Simulation summary

According to PBEsol, monoclinic AgP₃O₈ (C2/m) has a calculated E_g (direct) of 3.075 eV.
At the r2SCANh level, cubic Cs₂CdSnCl₆ (Fm3̄m) shows a calculated E_g (direct) of 3.470 eV.
According to r2SCAN50, tetragonal Ba₃In₂O₆ (I4/mmm) (-1% uniaxial strain along [110]) has a calculated E_g (direct) of 5.832 eV.
At the HSE06 level, rhombohedral perovskite lanthanum gallate (+1.2% uniaxial strain along [1-100]) shows a calculated E_g (direct) of 5.501 eV. As measured, unstrained LaGaO3 (Pnma) has a band gap of 4.4 eV.
At the HISS level, an isolated sheet of VSe₂H shows a calculated E_g (direct) of 2.925 eV.
According to LDA, CuAu-ordered In₀.₅Ga₀.₅P (+1% uniaxial strain along [001]) has a calculated E_g (direct) of 0.676 eV. In experiments on unstrained In0.5Ga0.5P (alloy, F-43m), the band gap is 1.9 eV (295 K).
At the HSE06 level, tetragonal K₂CuAuCl₆ (I4/mmm) shows a calculated E_g (direct) of 1.252 eV.
At the HSE06+D3 level, orthorhombic nitrogen oxychloride (NOCl) (Pnma) (at 2 GPa) shows a calculated E_g (direct) of 2.867 eV.
According to DD-r2SCANH, LiNbO3-type zinc metagermanate (R3c) has a calculated E_g (direct) of 4.709 eV.
According to r²SCAN, monoclinic Sr₂MgO₂I₂ (C2/m) (+2% biaxial strain in the (001) plane, other dimensions held) has a calculated E_g (direct) of 3.968 eV.
At the HSE06+D3(BJ) level, YGaTe3 (Cmc21) shows a calculated E_g (direct) of 0.977 eV, a reciprocal of the direction-averaged inverse hole effective mass of 0.312 mₑ, a polycrystalline shear modulus in the Voigt-Reuss-Hill approximation of 14.86 GPa, an E_VRH of 38.55 GPa and a ν_H of 0.297.
According to HSEsol, rhombohedral ZnAlSbS (R3m) has a calculated E_g (direct) of 0.526 eV.